First-principles data

hexagonal hafnium diboride (HfB2), at a pressure of 10 GPa by PET-OMAD-S (machine-learned potential) -> entropy at 298.15 K 43.14 J/(mol K) [experimental value: HfB2 (P6/mmm) at ambient pressure: standard entropy 10.2 cal/(mol K) (298 K)]
CaB2O4 (C2) by PBEsol, harmonic -> harmonic ZPVE at the GGA-PBEsol level 107.0 meV per atom, phonon entropy at 298 K calculated with the PBEsol functional 108.5 J/(mol K), harmonic C_v(298 K) from PBEsol 105.0 J/(mol K) [experimental value: CaB2O4 (Pbcn): standard entropy 104.85 J/(mol K) (single crystal, 298 K), heat capacity 103.98 J/(mol K) (single crystal, 298 K)]
Cu (copper) by DFT-PBEsol -> average linear CTE at room temperature 14.02 ppm/°C, heat-capacity-weighted average of the mode Grüneisen parameters at room temperature 2.012, molar heat capacity at constant pressure and 300 K 24.23 J/(mol K), entropy at 298.15 K 31.37 J/(mol K) [experimental value: linear thermal expansion coefficient 16.8 10⁻⁶/K (hard-drawn), Grüneisen parameter 2 (295 K, from tabulated expansion), heat capacity 24.8 J/(mol K) (fcc, 273 to 373 K), standard entropy 33.3 J/(mol K) (from free-energy function at 298.15 K)]
anatase titanium dioxide (TiO2) by PBEsol, quasi-harmonic to first order, at constant pressure, with the electrons' part, if any -> C_p at room temperature (PBEsol) 56.7 J/(mol K) [experimental value: heat capacity 55.3 J/(mol K) (anatase, 298.15 K)]
cubic YP (yttrium phosphide) (Fm3̄m) by DFT-PBEsol -> average linear CTE at room temperature 8.933 ppm/°C, heat-capacity-weighted average of the mode Grüneisen parameters at room temperature 1.426, molar heat capacity at constant pressure and 300 K 45.94 J/(mol K), entropy at 298.15 K 54.74 J/(mol K)
monoclinic Ta₂Ni₂H₃ (Cm), element: H by a learned potential, harmonic, at constant volume, on a structure that the potential relaxed and DFT didn't -> constant-volume heat capacity C_V at 298 K (MLIP, harmonic approximation) 100.8 J/(mol K)
cubic Sn₃PbTe₄ (Pm3̄m) by DFT-PBEsol -> average linear CTE at room temperature 19.23 ppm/°C, heat-capacity-weighted average of the mode Grüneisen parameters at room temperature 2.174, molar heat capacity at constant pressure and 300 K 204.40 J/(mol K), entropy at 298.15 K 410.56 J/(mol K)
rhombohedral Y₄Rh₉Ge₅ (R3̄m) by PBEsol, quasi-harmonic to first order, at constant pressure, with the electrons' part, if any -> C_p at room temperature (PBEsol) 437 J/(mol K)
tetragonal Li₃AgTe₂ (P4̄m2), element: Ag by PET-OMAD, harmonic (on a structure that the potential relaxed and DFT didn't) -> ω_upper/ω_lower of the lowest phonon gap (MLIP, 1 if none) 1.73, E_ZP (ML potential) 32.3 meV per atom, vibrational entropy at 298 K by a learned potential 220.2 J/(mol K), constant-volume heat capacity C_V at 298 K (MLIP, harmonic approximation) 138.6 J/(mol K), MLIP-predicted mean silver phonon frequency 71 cm⁻¹, MLIP-predicted per-axis RMS thermal displacement of Ag atoms at 298 K 0.172 angstrom
hexagonal YCo₂ (P6/mmm), double counting: fixed, kelvin: 600 by PBEsol+DMFT at 600 K with a fixed double counting, paramagnetic -> band gap of the paramagnetic state from DMFT 0.0 eV, DFT+DMFT mass enhancement factor 1.9, γ_DMFT per f.u. 36.4 mJ/(mol K²), largest long-lived local moment along one axis in paramagnetic DMFT 0.5 μ_B, largest equal-time local moment along one axis in DMFT 1.51 μ_B [experimental value: YCo2 (Fd-3m): band gap 0 eV (a metal, no gap), Sommerfeld coefficient 36.3 mJ/(mol K²)]
Mo2CuAl5 (P-4m2) by PBEsol, quasi-harmonic to first order, at constant pressure, with the electrons' part, if any -> C_p at room temperature (PBEsol) 177.6 J/(mol K)
Hf2PdGe2 (I4/mmm), element: Ge by a learned potential, harmonic, on a structure that the potential relaxed and DFT didn't -> ω_upper/ω_lower of the lowest phonon gap (MLIP, 1 if none) 1, E_ZP (ML potential) 24.4 meV per atom, vibrational entropy at 298 K by a learned potential 203.0 J/(mol K), MLIP-predicted mean germanium phonon frequency 193 cm⁻¹, MLIP-predicted per-axis RMS thermal displacement of Ge atoms at 298 K 0.079 angstrom